Calculated properties

r2SCAN gives cubic Cu3F12KNa4 [Im-3, cubic] an EFG asymmetry parameter η at the Cu site of 0.07, a modulus of the copper nuclear quadrupole coupling e²Qq/h of 81.1 MHz, a maximum copper nuclear quadrupole resonance (NQR) frequency of 40.6 MHz, a V_zz(F) of 12.6 ×10²¹ V/m² and an EFG asymmetry parameter η at the F site of 0.15.

HSE06 + SOC predicts that holes in Cd2Sn2SbP3 [C2] has a thermoelectric power (TEP) at 300 K with doping of 1e+18 per cubic centimetre of 415 μV/K, a thermoelectric power (TEP) at 300 K with doping of 1e+19 per cubic centimetre of 239 μV/K, a thermoelectric power (TEP) at 300 K with doping of 1e+20 per cubic centimetre of 110 μV/K and a thermoelectric power (TEP) at 300 K with doping of 1e+21 per cubic centimetre of 44 μV/K.

r2SCAN gives orthorhombic Ba2O5RbTa [Immm, orthorhombic] an electron band mass of 1.60 m_e.

r2SCAN + SOC gives electrons in rhombohedral Cu3SeTaTe3 [R3m, rhombohedral] (remark: The undoped crystal's own electrons and holes change the coefficient by 10 μV/K or more up to 10¹⁸ per cm³ at 900 K, and the second set's often at heavier doping and lower temperature too. Those values hang on the gap, and on giving electrons and holes the same relaxation time. r2SCAN usually makes a gap too narrow. HSE06 gives these bands a gap of 1.60 eV) a thermoelectric power (TEP) at 600 K with doping of 1e+18 per cubic centimetre of -696 μV/K, a thermoelectric power (TEP) at 600 K with doping of 1e+19 per cubic centimetre of -498 μV/K, a thermoelectric power (TEP) at 600 K with doping of 1e+20 per cubic centimetre of -301 μV/K and a thermoelectric power (TEP) at 600 K with doping of 1e+21 per cubic centimetre of -114 μV/K.

r2SCAN predicts that tetragonal C3Ce2Ni5 [P4/mbm, tetragonal] has a volume magnetization μ_0M of 0.15 T and a P(E_F) of 65 %.

HSE06 predicts that tetragonal CSi [P-4m2, tetragonal] (+1% biaxial strain in the (001) plane) has a near-Fermi-level density of states (DOS, window half-width ≈ 0.2 eV) of 0.202 states/eV per atom.

PBEsol predicts that a neutral Ti-on-Sc antisite (Ti_{Sc}) (next to 4 Hf and 8 Zr) in tetragonal HfSc2TiZr4 [P4/mmm, tetragonal] (32-atom cell, from the pure elements) has a ΔE_f of 0.1 eV.

r2SCAN+rVV10 predicts that orthorhombic KLiTe3Th [Cmcm, orthorhombic] has a heat of formation of -1.4 eV per atom.

r2SCAN gives NbZn on top of ZrO2 (remark: a learned potential made the glass; this method failed a lab check: effective work function on HfO₂) an effective gate work function φ_m,eff of 3.887 eV.

r2SCAN gives electrons trapped by the film itself in non-crystalline WO3 (mean over sites) (remark: the same calculation in HSE06 failed its lab check; a learned potential made the glass) a (0/-) CTL above the VBM of 2.60 eV, a (-/2-) CTL above the VBM of 2.84 eV and a (0/2-) CTL above the VBM of 2.72 eV.

r2SCAN predicts that As3Ba5ClO12 apatite (at 300 K) has a lattice thermal conductivity κ_L of 1.0 W/m·K, a monoisotopic lattice thermal conductivity of 1.1 W/m·K, a κ_L at 100 nm grain size of 0.88 W/m·K, a lattice thermal diffusivity α_L of 0.57 mm²/s, a volumetric heat capacity at constant volume of 1.84 MJ/(m³ K) and a C_v-weighted anharmonic phonon linewidth as % of frequency of 6.0.

r2SCAN gives tetragonal BrInO4Sb2 [P4/mmm, tetragonal] a cell volume per atom of 16 Å³/atom.

r2SCAN+U and HSE06 gives Fe2O4Si olivine an ε_s of 9. When it is measured, the static permittivity is 8.8 (along c, two-terminal capacitance at 1 MHz).

r2SCAN predicts that tetragonal Bi2ScTiZr2 [I4mm, tetragonal] has a largest sphere-integrated spin magnetic moment of 1.40 Bohr magnetons.

r2SCAN predicts that cubic IrMoTi2(110) surface [Fm-3m, cubic] has a work function φ of 4.4 eV.

PBEsol predicts that tetragonal Ag2LaSi2(100) surface [I4/mmm, tetragonal] (6.4 Å film) has a surface energy γ of 1.5 J m⁻².